Calculated properties

When Cr2Ga [I4/mcm] is calculated with r²SCAN (remark: doubtful: it relaxed to a cell whose proportions differ from the given one's by over 8%), the formation energy per atom is 0.37 eV per atom. When C₁₃H₉BCl₃N [P-1, triclinic] is calculated with r²SCAN+rVV10, the formation energy per atom is -0.18 eV per atom. When TaIr2 [Fd-3m] is calculated with HSE06 (remark: doubtful: it includes the strain energy of another functional's geometry), the formation energy per atom is -0.27 eV per atom. We ran r²SCAN+rVV10 on C₂F₆S [Cm, monoclinic] (nonmagnetic calculation) and found that its formation energy per atom is -1.15 eV per atom. When Al₃Hf₄ [P6/mmm, hexagonal] is calculated with r²SCAN, the formation energy per atom is -0.45 eV per atom. When CNb₂Ti [P6₃/mmc, hexagonal] is calculated with r²SCAN+SOC (remark: doubtful: it includes the strain energy of another functional's geometry), the formation energy per atom is -0.36 eV per atom. We ran r²SCAN on Au₂CsH₆K₃ [P-3m1, trigonal] and found that its formation energy per atom is -0.25 eV per atom. Experimentally, Cl3In (C2/m) has a formation enthalpy of -537 kJ/mol (298 K). When Cl₃In [C2/m, monoclinic] is calculated with RPBE, the formation energy per atom is -1.10 eV per atom. We ran r²SCAN on PdV₃ [Cmmm, orthorhombic] and found that its formation energy per atom is -0.12 eV per atom. We ran r²SCAN+U on LuMoO₆Ra₂ [Immm, orthorhombic] and found that its formation energy per atom is -3.02 eV per atom. We ran r²SCAN on Au₄BaCaSi₄ [Cmmm, orthorhombic] and found that its formation energy per atom is -0.48 eV per atom. We ran r²SCAN+rVV10 on C₁₅H₁₂N₁₀O₂ [P-1, triclinic] and found that its formation energy per atom is -0.01 eV per atom. When InN₆Sc₂Y₃ [C2/m, monoclinic] is calculated with OFR2 (remark: doubtful: it includes the strain energy of another functional's geometry), the formation energy per atom is -1.66 eV per atom. We ran SCAN on Al₄HgP₄Te [R3m, rhombohedral] (remark: doubtful: it includes the strain energy of another functional's geometry) and found that its formation energy per atom is -0.54 eV per atom. When KPb2TiBr8 [P-1] is calculated with r²SCAN+U+rVV10, the formation energy per atom is -1.30 eV per atom. When Cr2AsN [Pmmn] is calculated with r²SCAN, the formation energy per atom is -0.45 eV per atom. When Chevrel-phase Mo₆S₈Tm is calculated with r²SCAN, the formation energy per atom is -1.05 eV per atom. When CuZnZr₂ [P4/mmm, tetragonal] is calculated with AM05, the formation energy per atom is -0.19 eV per atom. As measured, O4PSm (P21/c) has a formation enthalpy of -3.396 eV/atom (monazite, powder, 298.15 K, high temperature drop solution calorimetry). We ran HSE06+D3 on monazite O₄PSm and found that its formation energy per atom is -3.23 eV per atom. We ran r²SCAN on K₃O₈V [I-42m, tetragonal] and found that its formation energy per atom is -1.43 eV per atom. We ran r²SCAN on GdPdZn [P-62m, hexagonal] and found that its formation energy per atom is -0.71 eV per atom. We ran r²SCAN on AsCu₂O₅ [Pc, monoclinic] and found that its formation energy per atom is -0.94 eV per atom. When H₃O₂ [C2/c, monoclinic] is calculated with r²SCAN+rVV10, the formation energy per atom is -0.86 eV per atom. We ran PBEsol on Al₂Ga₃Sc [P-3m1, trigonal] and found that its formation energy per atom is -0.29 eV per atom.